- Pt4Ag (No. 71): r2SCAN energy above the convex hull 52 meV/atom, cohesive energy 5.10 eV/atom, total density of states (TDOS) at EF 1.19 per eV per atom, unrenormalized Sommerfeld coefficient γ0 14.05 mJ/(mol K²), mass density 18.91 g/cm3
- La2Co (No. 12): r2SCAN energy above the convex hull 59 meV/atom, cohesive energy 4.20 eV/atom, total density of states (TDOS) at EF 0.65 per eV per atom, unrenormalized Sommerfeld coefficient γ0 4.59 mJ/(mol K²), mass density 6.52 g/cm3
- SrCa2LaCu (No. 123): r2SCAN energy above the convex hull 92 meV/atom, cohesive energy 2.73 eV/atom, total density of states (TDOS) at EF 1.15 per eV per atom, unrenormalized Sommerfeld coefficient γ0 13.50 mJ/(mol K²), mass density 3.18 g/cm3
- TiPd6Zn5 (No. 10): r2SCAN energy above the convex hull 15 meV/atom, cohesive energy 3.65 eV/atom, total density of states (TDOS) at EF 0.34 per eV per atom, unrenormalized Sommerfeld coefficient γ0 9.5 mJ/(mol K²), mass density 9.89 g/cm3
- Sr3Pd4Al2 (C2/m): r2SCAN energy above the convex hull 8 meV/atom, cohesive energy 3.95 eV/atom, total density of states (TDOS) at EF 0.45 per eV per atom, unrenormalized Sommerfeld coefficient γ0 9.63 mJ/(mol K²), mass density 5.82 g/cm3
- CaNi5Cu7 (No. 44): r2SCAN energy above the convex hull 36 meV/atom, cohesive energy 4.06 eV/atom, total density of states (TDOS) at EF 0.54 per eV per atom, unrenormalized Sommerfeld coefficient γ0 16.6 mJ/(mol K²), mass density 8.03 g/cm3
- D024 ThPd3: r2SCAN energy above the convex hull 0.0 meV/atom, cohesive energy 5.51 eV/atom, total density of states (TDOS) at EF 0.22 per eV per atom, unrenormalized Sommerfeld coefficient γ0 2.12 mJ/(mol K²), mass density 12.36 g/cm3, formation energy with SOC -0.960 eV/atom [lab value: formation enthalpy = -344 kJ/mol, or -0.892 eV per atom (by high-temperature direct synthesis calorimetry)]
- Cm2Rh3Cu (No. 166): r2SCAN energy above the convex hull 5 meV/atom, cohesive energy 5.24 eV/atom, total density of states (TDOS) at EF 0.80 per eV per atom, unrenormalized Sommerfeld coefficient γ0 2.26 ×10⁻⁴ k_B/K per atom, mass density 13.67 g/cm3, total moment μ_tot 0.00 μB per formula unit
- Fe2VTe3 (No. 11): r2SCAN+rVV10 energy above the convex hull 31 meV/atom, cohesive energy 3.99 eV/atom, total density of states (TDOS) at EF 0.18 per eV per atom, unrenormalized Sommerfeld coefficient γ0 2.52 mJ/(mol K²), mass density 6.20 g/cm3, formation energy with SOC -0.270 eV/atom
- V4CN (No. 12): r2SCAN energy above the convex hull 28 meV/atom, cohesive energy 5.99 eV/atom, total density of states (TDOS) at EF 0.57 per eV per atom, unrenormalized Sommerfeld coefficient γ0 8.10 mJ/(mol K²), mass density 6.01 g/cm3
- Y4SiPTe2 (P2/m): r2SCAN+rVV10 energy above the convex hull 1 meV/atom, cohesive energy 5.42 eV/atom, total density of states (TDOS) at EF 0.28 per eV per atom, unrenormalized Sommerfeld coefficient γ0 5.20 mJ/(mol K²), mass density 5.26 g/cm3, formation energy with SOC -1.577 eV/atom
- BaAuP (No. 194): r2SCAN+rVV10 energy above the convex hull 0.0 meV/atom, cohesive energy 4.23 eV/atom, total density of states (TDOS) at EF 0.08 per eV per atom, unrenormalized Sommerfeld coefficient γ0 0.54 mJ/(mol K²), mass density 7.98 g/cm3, formation energy with SOC -1.046 eV/atom
- YScZr2 (No. 38): r2SCAN energy above the convex hull 60 meV/atom, cohesive energy 4.83 eV/atom, total density of states (TDOS) at EF 0.93 per eV per atom, unrenormalized Sommerfeld coefficient γ0 8.76 mJ/(mol K²), mass density 5.09 g/cm3
- Cu2NiSe4 (No. 2): r2SCAN energy above the convex hull 64 meV/atom, cohesive energy 3.41 eV/atom, total density of states (TDOS) at EF 0.49 per eV per atom, unrenormalized Sommerfeld coefficient γ0 8.12 mJ/(mol K²), mass density 6.63 g/cm3
- AgCoTe2 (No. 166): r2SCAN+rVV10 energy above the convex hull 134 meV/atom, cohesive energy 3.30 eV/atom, total density of states (TDOS) at EF 0.38 per eV per atom, unrenormalized Sommerfeld coefficient γ0 3.56 mJ/(mol K²), mass density 7.18 g/cm3, formation energy with SOC -0.005 eV/atom
- VFe4Ni3 (No. 71): r2SCAN energy above the convex hull 46 meV/atom, cohesive energy 4.75 eV/atom, total density of states (TDOS) at EF 0.48 per eV per atom, unrenormalized Sommerfeld coefficient γ0 9.04 mJ/(mol K²), mass density 8.09 g/cm3
- Sr2(CO3)2Cl (No. 12): r2SCAN energy above the convex hull 81 meV/atom, cohesive energy 5.55 eV/atom, total density of states (TDOS) at EF 0.57 per eV per atom, unrenormalized Sommerfeld coefficient γ0 14.9 mJ/(mol K²), mass density 3.46 g/cm3
- La4GaGe3 (Pmm2): r2SCAN energy above the convex hull 40 meV/atom, cohesive energy 4.67 eV/atom, total density of states (TDOS) at EF 0.46 per eV per atom, unrenormalized Sommerfeld coefficient γ0 8.72 mJ/(mol K²), mass density 6.41 g/cm3
- Ba6RhN2 (No. 12): r2SCAN+rVV10 energy above the convex hull 18 meV/atom, cohesive energy 3.67 eV/atom, total density of states (TDOS) at EF 0.39 per eV per atom, unrenormalized Sommerfeld coefficient γ0 8.28 mJ/(mol K²), mass density 4.74 g/cm3
- Cs3Cu2HgF9 (No. 164): r2SCAN energy above the convex hull 52 meV/atom, cohesive energy 3.47 eV/atom, total density of states (TDOS) at EF 0.13 per eV per atom, unrenormalized Sommerfeld coefficient γ0 4.8 mJ/(mol K²), mass density 6.23 g/cm3, formation energy with SOC -2.257 eV/atom
- YAu3Ga2 (No. 12): r2SCAN energy above the convex hull 19 meV/atom, cohesive energy 3.91 eV/atom, total density of states (TDOS) at EF 0.34 per eV per atom, unrenormalized Sommerfeld coefficient γ0 4.86 mJ/(mol K²), mass density 11.73 g/cm3, formation energy with SOC -0.590 eV/atom
- MgHfPdCu (F-43m): r2SCAN energy above the convex hull 45 meV/atom, cohesive energy 4.43 eV/atom, total density of states (TDOS) at EF 0.58 per eV per atom, unrenormalized Sommerfeld coefficient γ0 5.44 mJ/(mol K²), mass density 9.43 g/cm3, formation energy with SOC -0.410 eV/atom
- Mn3Fe2SiC (No. 63): r2SCAN energy above the convex hull 38 meV/atom, cohesive energy 4.62 eV/atom, total density of states (TDOS) at EF 0.37 per eV per atom, unrenormalized Sommerfeld coefficient γ0 6.02 mJ/(mol K²), mass density 6.76 g/cm3
- Mg5Pd2Ag (No. 55): r2SCAN energy above the convex hull 41 meV/atom, cohesive energy 2.86 eV/atom, total density of states (TDOS) at EF 0.32 per eV per atom, unrenormalized Sommerfeld coefficient γ0 6.00 mJ/(mol K²), mass density 5.23 g/cm3